First-principles data

compound	symmetry	system	theory	atomic volume [Å^3/atom]	experiment
SrAlO<sub>2</sub>F	C222<sub>1</sub>, no. 20	-	DFT (r2SCAN)	14.1	-
TaAl<sub>2</sub>	Pnma, no. 62	-	DFT-PBEsol	16.0	-
Fe<sub>7</sub>Al<sub>2</sub>	P-3m1, no. 164	-	r2SCAN+rVV10	11.9	-
Ag3Bi	Pmmn	-	DFT (r2SCAN)	20.6	-
Ca<sub>2</sub>Ti<sub>3</sub>O<sub>8</sub>	C2/m, no. 12	at 15 GPa	DFT (r2SCAN)	11.2	-
Ba<sub>2</sub>ZrTiS<sub>6</sub>	R-3m, no. 166	-	DFT (r2SCAN)	24.4	-
ZrSn<sub>2</sub>S<sub>4</sub>Se<sub>2</sub>	P3m1, no. 156	at 3 GPa	r2SCAN+D3(BJ)	22.1	-
ZrTi5	P-62m	-	PET-OMAD-S (machine-learned potential)	17.7	-
Ga2O3	Pbcn	+0.5% biaxial strain in the (010) plane	DFT (r2SCAN)	9.4	unstrained Ga2O3 (C2/m): volume = 10.44 Å³/atom (273 K, diffraction)
krypton	Fm-3m, no. 225	at 4 GPa	BEEF-vdW	36.0	-
Ga<sub>2</sub>AlP<sub>2</sub>As	I-4m2, no. 119	-	DFT-PBEsol	21.0	-
CuTlSe<sub>2</sub>	I-42d, no. 122	-	B1WC	24.8	volume = 24.81 Å³/atom (diffraction)
Cd<sub>16</sub>O<sub>3</sub>S<sub>13</sub>	P-4m2, no. 115	-	r2SCAN+rVV10	22.9	-
AgPtAu<sub>6</sub>	I4/mmm, no. 139	+2.25% biaxial strain in the (110) plane	DFT-PBEsol	17.2	-
Nb3Fe5Co3Al	P3m1	-	DFT (r2SCAN)	13.1	-
K2TlCuCl5	P4/mmm	-	r2SCAN+U+rVV10	26.2	-
Cu<sub>2</sub>Au<sub>2</sub>Zn<sub>7</sub>	C2/m, no. 12	-	DFT (r2SCAN)	14.4	-
ordered Ga<sub>0.75</sub>Al<sub>0.25</sub>N	Cm, no. 8	-	GFN1-xTB (tight binding)	14.1	-
Mg8In2Sn	C2/m	-	DFT (r2SCAN)	22.5	-
Y<sub>2</sub>InSi	P2<sub>1</sub>/m, no. 11	-	DFT (r2SCAN)	25.1	-
Tl<sub>5</sub>Mg<sub>3</sub>Cl<sub>12</sub>	P-62m, no. 189	-	r2SCAN+rVV10	25.9	-
lithium aluminum selenide	Fdd2, no. 43	-	hybrid DFT (HSE06)	23.1	-
WMoSiGe<sub>3</sub>	Cm, no. 8	+1% uniaxial strain along [100]	MACE-MPA-0 (machine-learned potential)	15.1	-
Ba4SiGeS4Se4	Pm	-1.5% uniaxial strain along [010]	r2SCAN+D3(BJ)-ATM	28.6	-
Mg<sub>2</sub>AsN<sub>3</sub>	Cmc2<sub>1</sub>, no. 36	-	DFT (r2SCAN)	12.0	-
Cd5SSe4	I-4m2	-	r2SCAN+rVV10	27.7	-
HfSnO4	P21212	-	DFT (r2SCAN)	12.1	-
YCrAl11	C2/m	-	DFT (r2SCAN)	16.7	-
Pd<sub>8</sub>GaTe<sub>2</sub>	C2/m, no. 12	-	DFT (r2SCAN)	16.6	-
VRu	P4/mmm	-	rMS-RPBEl	13.4	volume = 13.55 Å³/atom (diffraction)
Pb<sub>3</sub>CdS<sub>2</sub>Se<sub>2</sub>	R3m, no. 160	-	r2SCANh+SOC	26.4	-
Hf<sub>6</sub>ZnBi<sub>2</sub>	P-62m, no. 189	-	HSEsol	21.4	-